hexagonal diamond Si was studied in GW (G₀W₀@PBE), where its calculated minimum direct band gap equals 1.635 eV. In the lab, Si (crystalline silicon, Fd-3m) shows a smallest direct gap of 3.35 eV (E0' transition).
SnO₂ (space group I4̄2d) was studied in RPBE, where its calculated minimum direct band gap equals 2.350 eV. In the lab, SnO2 (P42/mnm) shows a band gap of 3.6 eV (n-type).
MgAgAs-type LuNiSb was studied in HSE06 hybrid DFT, where its calculated minimum direct band gap equals 1.581 eV.
Mg₂CdZn₂O₅ (space group R3m) (-1.5% uniaxial strain along [0001]) was studied in HSE06 hybrid DFT, where its calculated minimum direct band gap equals 2.124 eV.
zinc blende AlP (space group F4̄3m) (+2% biaxial strain in the (001) plane) was studied in PBE0, where its calculated minimum direct band gap equals 4.618 eV. When unstrained AlP (F-43m) is measured, the smallest direct gap is 3.62 eV (experimental value from Madelung's handbook).
Within optB88-vdW, ZnO (space group F-43m) is found to have a calculated minimum direct band gap of 0.905 eV. As measured, it has a band gap of 3.27 eV (zinc blende).
AlSb (+3.6% shear strain between [001] and [110]) was studied in DFT (PBE), where its calculated minimum direct band gap equals 1.087 eV. When unstrained AlSb (sphalerite, F-43m) is measured, the smallest direct gap is 2.38 eV.
CdZn₂S₂Se (100) (space group Imm2) (4.0 Å film) was studied in PBE+D4, where its calculated minimum direct band gap equals 2.309 eV.
AlBN₂ (space group P3m1) (-1.5% uniaxial strain along [1-100]) was studied in DFT (PBE), where its calculated minimum direct band gap equals 4.910 eV.
CsRbCd₂F₆ (space group Fm3̄m) (+2% uniaxial strain along [111], other dimensions held) was studied in HSE06@PBE, where its calculated minimum direct band gap equals 5.062 eV.
Within HSE06@PBE, LiBSiO₄ (space group I4̄) (+1.6% biaxial strain in the (001) plane) is found to have a calculated minimum direct band gap of 8.845 eV.
Within PBE0@PBE, K2PdCl4 (space group P4/mmm) is found to have a calculated minimum direct band gap of 3.866 eV. Experimentally, K2PdCl4 (P4/mmm) has an optical gap of 1.83 eV (single crystal, 8 K, optical absorption).
LiBeSb (space group P4/nmm) was studied in PBE0@PBE, where its calculated minimum direct band gap equals 1.978 eV.
Within PBE0@PBE, In3GaP4 (space group P-43m) (-3.6% uniaxial strain along [110]) is found to have a calculated minimum direct band gap of 2.171 eV. In the lab, In0.75Ga0.25P (P63mc) shows a band gap of 1.6 eV (nanostructure, 10 K, photoluminescence assigned to band-to-band emission).
Within HSE03, B1 LiCl (at 6 GPa) is found to have a calculated minimum direct band gap of 8.402 eV. In the lab, LiCl (rock-salt, Fm-3m) at ambient pressure shows a band gap of 9.5 eV (approximate).
cubic SrF₂ (+0.75% biaxial strain in the (110) plane) was studied in WC, where its calculated minimum direct band gap equals 7.011 eV.
rock salt SrTe (space group Fm3̄m) (+2.4% biaxial strain in the (110) plane, other dimensions held) was studied in PBE0@PBE, where its calculated minimum direct band gap equals 3.917 eV. When unstrained SrTe (Fm-3m) is measured, the smallest direct gap is 3.6 eV (optical spectroscopy).
MgO (-3.6% biaxial strain in the (111) plane) was studied in HSE06 hybrid DFT, where its calculated minimum direct band gap equals 6.908 eV. In the lab, unstrained MgO (rock-salt, Fm-3m) shows a band gap of 7.8 eV (approximate).
Within rSCAN, rock-salt BaS (space group Fm-3m) (at 2 GPa) is found to have a calculated minimum direct band gap of 2.541 eV. In the lab, BaS (NaCl type, Fm-3m) at ambient pressure shows a smallest direct gap of 3.94 eV (single crystal, 2 K, direct gap at X point).
Within GW (G₀W₀@PBE), zinc blende BP (space group F4̄3m) (-1.5% uniaxial strain along [110]) is found to have a calculated minimum direct band gap of 4.078 eV. As measured, BP (F-43m) has a smallest direct gap of 4.25 eV (film, photo- and electroreflectance).
Within HSE06 hybrid DFT, GeSi3 (space group Fmm2) (+2% uniaxial strain along [100]) (remark: doubtful: the step to a band edge, which was taken from another method's bands, may not hold here) is found to have a calculated minimum direct band gap of 0.583 eV.
Within HSE06 hybrid DFT, zinc-blende InP (space group F-43m) (+2% uniaxial strain along [111]) is found to have a calculated minimum direct band gap of 1.191 eV. Experimentally, unstrained InP (F-43m) has a band gap of 1.34 eV (298 K).
Within r2SCAN meta-GGA, TiPdSi (space group F4̄3m) (on the lattice of HfPdSi) is found to have a calculated minimum direct band gap of 1.491 eV.
Within DFT (PBEsol), SnSiO4 (space group I41/amd) is found to have a calculated minimum direct band gap of 2.241 eV.
Within PBEsol+D3, In₃GaSe₄ (space group P3m1) is found to have a calculated minimum direct band gap of 0.242 eV.
GeSi₃O₈ (space group C2) (+3% biaxial strain in the (001) plane) was studied in DFT (PBE), where its calculated minimum direct band gap equals 4.408 eV.
Within HSE06@PBE, AlOCl (space group Pmmn) is found to have a calculated minimum direct band gap of 7.451 eV.
B₂NP (space group P4̄m2) (+4.5% uniaxial strain along [001]) was studied in DFT (PBEsol), where its calculated minimum direct band gap equals 0.439 eV.
Within HSE06@PBE, wurtzite CdS (space group P63mc) (at 4.5 GPa) is found to have a calculated minimum direct band gap of 2.275 eV. Experimentally, CdS (hexagonal, P63mc) at ambient pressure has a band gap of 2.42 eV.
Within DFT-LDA, Sc₄InAlN₆ (space group C2/m) (-1% uniaxial strain along [001]) is found to have a calculated minimum direct band gap of 1.030 eV.
Within PBE0@PBE, Zn₂SeTe (space group P4̄m2) is found to have a calculated minimum direct band gap of 2.606 eV. In the lab, ZnSe0.5Te0.5 (alloy, F-43m) shows a band gap of 2.3 eV.
Within HSE06@PBE, MgCd₂ZnS₄ (space group P3m1) is found to have a calculated minimum direct band gap of 2.421 eV.